First-principles data

GFN1-xTB (tight binding) run on In4NPAs2 [I-4, tetragonal] finished: lowest zone-center optical phonon frequency (negative if imaginary) = 26.18 1/cm
r2SCAN meta-GGA run on Y2RuGa8 [P4/mmm] finished: density of electronic states at εF = 0.27 per eV per atom
r2SCAN+rVV10 run on GaGeSb [P-3m1, trigonal] finished: volume per atom = 26.6 Å³/atom
r2SCAN meta-GGA run on Ba5B3O9Cl [C2221, orthorhombic] finished: volume per atom = 17.2 Å³/atom
mTASK run on PbSrSSe [R3m, rhombohedral] finished: hole eff. mass (directional harmonic avg.) = 0.394 mₑ
HSE06 hybrid DFT run on RbK2YV2O8 [P-3m1] finished: theoretical band-gap energy = 4.98 eV
r2SCAN meta-GGA run on ScNb3(PO4)6 [R3] finished: hole Fröhlich parameter αh = 7.83, average LO phonon energy = 91 meV
r2SCAN meta-GGA run on β-Ga2O3, S replacing O paired with Sn replacing Ga (S_O–Sn_Ga) (remark: S_O–Sn_Ga(+5) may not be converged) finished: metastable (4+/5+) level relative to the valence band maximum = 0.42 eV
r2SCAN+rVV10 run on La0.8Zr0.13Hf0.07O1.6 glass (remark: a learned potential made the glass) finished: minimum thermal conductivity κ_min at 300 K from the Cahill model = 0.73 W m⁻¹ K⁻¹, Cahill minimum lattice thermal conductivity κ_min at high temperature = 0.79 W m⁻¹ K⁻¹, longitudinal acoustic velocity = 4.53 km/s, transverse sound speed cT = 2.26 km/s
r2SCAN+rVV10 run on orthorhombic MoO3 (100) with a hexagonal Sc2O2S (0001) overlayer finished: W_sep = 0.28 J m⁻², shortest distance across the interface = 2.48 Å, interfacial dipole = -0.95 eV
PET-MAD-S 1.6+D3(BJ) (machine-learned potential) run on TiZr2S3Se3 [R3, rhombohedral] finished: Voigt–Reuss–Hill shear modulus = 23.68 GPa, isotropic Young's modulus in the Voigt–Reuss–Hill (VRH) scheme = 58.46 GPa, elastic stiffness constant C11 = 128.4 GPa, elastic stiffness constant C12 = 27.66 GPa, elastic stiffness constant C13 = 9.49 GPa, elastic stiffness constant C33 = 39.18 GPa
DFT (PBEsol) run on RuNbK2O6 [Fm-3m, cubic] finished: bulk elastic modulus = 192 GPa
DFT (PBEsol) run on Ir3In2Al [P4/mmm], +1.2% biaxial strain in the (001) plane (remark: without LO-TO splitting) finished: highest phonon wavenumber at q = 0 (without LO–TO splitting) = 355 1/cm
r2SCAN meta-GGA run on HoZn [Pm-3m] finished: real part of the dielectric constant at a wavelength of 633 nm = 3.2, imaginary relative permittivity (2nk) at 633 nm = 19
r2SCAN+rVV10 run on C2H3CuN4 [P21/c, monoclinic] finished: interlayer spacing in the crystal = 3.40 Å, shortest interlayer contact distance d_min = 2.35 Å
r2SCAN meta-GGA run on Zn2Dy [Imma, orthorhombic] finished: mean phonon frequency ⟨ω⟩ for Dy atoms = 88 1/cm, mean phonon frequency ⟨ω⟩ for Zn atoms = 139 1/cm
r2SCAN+D3(BJ) run on tetradymite-type Sb2SeTe2 [R-3m], at 4 GPa finished: volume per atom = 28.2 Å³/atom [experiment: Sb2SeTe2 (R-3m) at ambient pressure: volume 30.32 Å³/atom (302 K, diffraction)]
r2SCAN with HSE06 band edges run on Ga3AlO6 [R-3], Mg on Ga's site, site 6c at 0 0 0.18 finished: ZPL (e⁻ capture at q = 0) = 3.98 eV, reorganisation energy λ for electron capture by a centre of charge 0 = 1.44 eV, average phonon energy ⟨ħω⟩ for electron trapping at a defect of charge 0 = 60 meV, Huang–Rhys factor S (lower bound, electron capture, q = 0) = 24.0, classical electron capture barrier for charge state 0 = 1.13 eV, vertical emission energy for radiative electron capture by the 0 state = 2.54 eV
r2SCAN meta-GGA run on Al3Pd4La2Ca [P-4m2, tetragonal] finished: Al 3p orbital occupancy per atom = 2.2, band center ε_3p − EF of occupied Al states = -2.32 eV
r2SCAN+rVV10 run on β-SiB3 (110) with an orthorhombic PtSi (100) overlayer finished: shortest distance across the interface = 1.93 Å, interfacial dipole = 0.83 eV
HSE06 hybrid DFT run on zinc-blende ZnSe [F-43m, cubic], Cl replacing Se paired with H at an interstitial site (Cl_Se–H_i) finished: metastable (0/+) level relative to the valence band maximum = 0.21 eV, metastable (0/+) level's depth below the conduction band minimum = 2.21 eV
BEEF-vdW run on Cr3Si-type V3As finished: volume per atom = 13.2 Å³/atom
HSE06 hybrid DFT run on α-quartz SiO2 [P3221], C on Si's site next to S on O's site (remark: C_Si–S_O can rearrange into a lower defect; the host may rearrange around C_Si–S_O(+2); S_O(+2) may not be converged; the host may rearrange around S_O(+2)) finished: binding energy Eb for Fermi energy at the valence band edge (isolated defects minus complex) = 1.80 eV
HSE06 hybrid DFT run on Pt2YCa [P4/mmm, tetragonal], +1.5% uniaxial strain along [001], other dimensions held (remark: doubtful) finished: average band velocity magnitude at EF = 6.494 10⁵ m/s
r2SCAN meta-GGA run on AgInS2O8 [C2/m, monoclinic] finished: elastic tensor component C44 = 23.9 GPa, elastic tensor component C55 = 16.2 GPa, elastic tensor component C66 = 25.2 GPa, elastic tensor component C15 = 15.1 GPa, elastic tensor component C25 = 17.0 GPa, elastic tensor component C35 = 16.4 GPa
r2SCAN+rVV10 run on C11H6ClMnO4S [P-1, triclinic] finished: average electron effective mass = 13.00 mₑ
r2SCAN+U+rVV10 run on MoOF3 [Cm] finished: Pugh's ratio B/G = 1.32, longitudinal wave velocity = 5.03 km/s, S-wave velocity VS = 3.09 km/s, average speed of sound = 3.41 km/s, θD = 439 K, minimum lattice thermal conductivity = 1.2 W m⁻¹ K⁻¹
r2SCAN meta-GGA run on Pt2Rh9Ru [P4/mmm, tetragonal] finished: free-carrier plasma frequency = 7.05 eV, rms electron group velocity at EF = 4.54 ×10⁵ m/s, figure of merit ρ0λ = 4.83 ×10⁻¹⁶ Ω m², min. plasma freq. = 6.21 eV, max. plasma freq. = 7.44 eV, figure of merit ρλ along the optimal transport axis = 4.41 ×10⁻¹⁶ Ω m²
HSE06 hybrid DFT run on OsSbSe [P21/c, monoclinic] finished: high-frequency dielectric constant = 15.2, index of refraction (n) = 3.90, birefringence = 0.126, below-gap reflectance = 0.350, αe = 11.9 Å³ per formula unit
r2SCAN+rVV10 with HSE06 band edges run on I41/a ZrGeO4(001) on F-43m BAs(100) finished: valence band offset Ev(film) − Ev(substrate) = -4.38 eV
r2SCAN+U+rVV10 run on NpMnLi2Cl8 [P2/m, monoclinic] finished: conduction-band effective mass along b = 2.9 mₑ
r2SCAN meta-GGA run on SnBiAcO6 [P-31c, trigonal] finished: average electron effective mass = 0.50 mₑ